Calculations on Cs4CuAgAs2 in C2/m with r2SCAN+rVV10 yield a shear modulus of 6.7 GPa, a Young's modulus (Y) of 18.1 GPa, a negative ratio of transverse to axial strain of 0.35, a theoretical density of 5.11 g/cc, a bulk modulus of elasticity of 20.3 GPa and a universal anisotropy index A^U of 6.8.

Calculations on LaPd6Si3 in P21/m with r2SCAN yield a total magnetic moment per atom of 0.00 Bohr magnetons per atom.

With r2SCAN, we obtain for Mg2Ti in P-3m1 a reflectivity at 450 nm of 76 %, a reflectivity at 550 nm of 76 %, a reflectivity at 633 nm of 80 % and a reflectivity at 650 nm of 81 %.

Calculations on a (110)-oriented scheelite-type HfSiO4 surface in I41/a (terminated by 2 O, with HfSi beneath) with r2SCAN yield an occupied surface-state energy relative to the VBM of 0.98 eV and an isotropic part of the surface stress tensor (positive for tension) of -0.6 N/m.

Calculations on C13H8AgF3N4O3S2 in P-1 with r2SCAN+rVV10 shifted to the HSE06 gap yield a n(589 nm) at 28° from the b axis of 1.59, an index of refraction at 589 nm for light polarized 32° from the c-axis of 1.93 and a 589 nm refractive index along an indicatrix axis inclined at 34° to a of 2.18.

Calculations on ordered Ba0.25Sr0.75Ag in Im-3m with r2SCAN yield a reflectivity at 450 nm of 51 %, a reflectivity at 550 nm of 38 %, a reflectivity at 633 nm of 33 % and a reflectivity at 650 nm of 33 %.

With PBEsol, we obtain for LaAg2Pb2 in I4/mmm an E_form of -0.23 eV per atom.

With HSE06 + spin-orbit coupling, we obtain for electrons as charge carriers in CaSn2O3 in Pnma a Seebeck coefficient at room temperature and a carrier concentration of 1e+18 cm⁻³ of -427 μV/K, a Seebeck coefficient at room temperature and a carrier concentration of 1e+19 cm⁻³ of -234 μV/K and a Seebeck coefficient at room temperature and a carrier concentration of 1e+20 cm⁻³ of -77 μV/K.

Calculations on Rh3In2S2 in R-3m with r2SCAN yield a 3p orbital population per S atom (occupied states) of 4.3 and a mean energy of the filled sulfur 3p states measured from the Fermi level of -4.27 eV.

With r2SCAN, we obtain for Sr2SnO4 in P42/ncm a per-axis rms displacement of Sr atoms from equilibrium at 298 K of 0.085 Å, a per-axis rms displacement of Sn atoms from equilibrium at 298 K of 0.058 Å and a per-axis rms displacement of O atoms from equilibrium at 298 K of 0.101 Å.

Calculations on Ta4NiAl in P4/mcc with r2SCAN yield a bulk modulus B0 of 204 GPa.

With r2SCAN, we obtain for Ca3Zn2Al4 in C2/m a perceptual lightness L* of 82, a CIE 1976 a* coordinate of 1, a colour coordinate b* of 7 and a C* (CIELAB color) of 7.

Calculations on TaAl15Sb12As4 in R3m with HSE06 yield a theoretical band gap of 0.98 eV.

With PBEsol, we obtain for SrMnO3 in R-3c (remark: not the ground state) a bulk modulus B0 of 186 GPa. In experiments on SrMnO3 (6-layer polytype, P63/mmc), the bulk modulus is 143.7 GPa (powder, synchrotron XRD in diamond anvil cell).

With BEEF-vdW, we obtain for Au2AgPd2Sn in P-4m2 a theoretical band gap of 0.00 eV.

Calculations on a (101)-oriented Li2Ag4P6O18·2H2O surface in P-1 (H-terminated, with a half-occupied layer of O, Li, AgH, O and O beneath) with r2SCAN yield an occupied surface-state energy relative to the VBM of 0.15 eV and an isotropic part of the surface stress tensor (positive for tension) of 0.0 N/m.